Within DFT (r2SCAN), LaCr2Si2C (P4/mmm) is found to have a site magnetic moment (max.) of 1.54 Bohr magnetons, a magnetic polarization J of 0.00 T, an abs((N_↑ − N_↓)/(N_↑ + N_↓)) at E$_F$ of 0.00 % and a lowest energy among non-FM spin configurations, referenced to FM of -11 meV per magnetic atom.
SnEuI$_4$ (P2/c) was studied in DFT (r2SCAN) (remark: the magnetic order is undecided), where its site magnetic moment (max.) equals 6.93 Bohr magnetons, its magnetic polarization J equals 0.30 T and its lowest energy among non-FM spin configurations, referenced to FM equals 0.0 meV per magnetic atom.
tetragonal Nd5CoTe2 (I4/mcm) was studied in DFT (r2SCAN) (remark: 4f moments left out), where its site magnetic moment (max.) equals 1.58 Bohr magnetons, its magnetic polarization J equals 0.14 T, its abs((N_↑ − N_↓)/(N_↑ + N_↓)) at E$_F$ equals 34 % and its lowest energy among non-FM spin configurations, referenced to FM equals 16 meV per magnetic atom.
Within DFT (PBEsol), FeB$_3$ (P2$_1$/m) is found to have a site magnetic moment (max.) of 0.32 Bohr magnetons, a magnetic polarization J of 0.00 T, an abs((N_↑ − N_↓)/(N_↑ + N_↓)) at E$_F$ of 0.00 % and a lowest energy among non-FM spin configurations, referenced to FM of -12 meV per magnetic atom.
Within DFT (r2SCAN), InV$_3$ (Cmcm) is found to have a site magnetic moment (max.) of 1.19 Bohr magnetons, a magnetic polarization J of 0.00 T and an abs((N_↑ − N_↓)/(N_↑ + N_↓)) at E$_F$ of 0.00 %.
Within DFT (r2SCAN), Mo$_2$HfO$_5$ (Pc) (remark: the magnetic order is undecided) is found to have a site magnetic moment (max.) of 0.54 Bohr magnetons, a magnetic polarization J of 0.02 T, an abs((N_↑ − N_↓)/(N_↑ + N_↓)) at E$_F$ of 5 % and a lowest energy among non-FM spin configurations, referenced to FM of 0.0 meV per magnetic atom.
Within r2SCAN+U, CrLi$_3$F$_6$ (Pna2$_1$) (remark: the magnetic order is undecided) is found to have a site magnetic moment (max.) of 2.40 Bohr magnetons, a magnetic polarization J of 0.00 T and a lowest energy among non-FM spin configurations, referenced to FM of 0.0 meV per magnetic atom.
Within r2SCAN+rVV10, FeLiSe$_2$ (Cm) is found to have a site magnetic moment (max.) of 3.49 Bohr magnetons, a magnetic polarization J of 0.00 T and a lowest energy among non-FM spin configurations, referenced to FM of -393 meV per magnetic atom.
FeMnLiSiN$_4$ (I-4) was studied in DFT (r2SCAN) (remark: the magnetic order is undecided), where its site magnetic moment (max.) equals 3.32 Bohr magnetons, its magnetic polarization J equals 0.28 T, its abs((N_↑ − N_↓)/(N_↑ + N_↓)) at E$_F$ equals 100 % and its lowest energy among non-FM spin configurations, referenced to FM equals -298 meV per magnetic atom.
Within DFT (r2SCAN), L12 Pt$_3$Cr (remark: the magnetic order is undecided) is found to have a site magnetic moment (max.) of 3.14 Bohr magnetons, a magnetic polarization J of 0.00 T, an abs((N_↑ − N_↓)/(N_↑ + N_↓)) at E$_F$ of 0.00 % and a lowest energy among non-FM spin configurations, referenced to FM of -3 meV per magnetic atom. In experiments on it, the ordered moment is 2.88 μB (for Cr, polarized neutron diffraction) and the saturation moment per atom is 0.545 μB (Cu3Au type, 0 K, ordered state).
Within DFT (r2SCAN), RuBi$_{31}$O$_{48}$ (R3) (remark: the magnetic order is undecided) is found to have a site magnetic moment (max.) of 0.60 Bohr magnetons, a magnetic polarization J of 0.01 T and a lowest energy among non-FM spin configurations, referenced to FM of 0.0 meV per magnetic atom.
Li10Rh2H7 (P-3m1) was studied in DFT (r2SCAN) (remark: the magnetic order is undecided), where its site magnetic moment (max.) equals 0.23 Bohr magnetons, its magnetic polarization J equals 0.00 T, its abs((N_↑ − N_↓)/(N_↑ + N_↓)) at E$_F$ equals 0.00 % and its lowest energy among non-FM spin configurations, referenced to FM equals -1 meV per magnetic atom.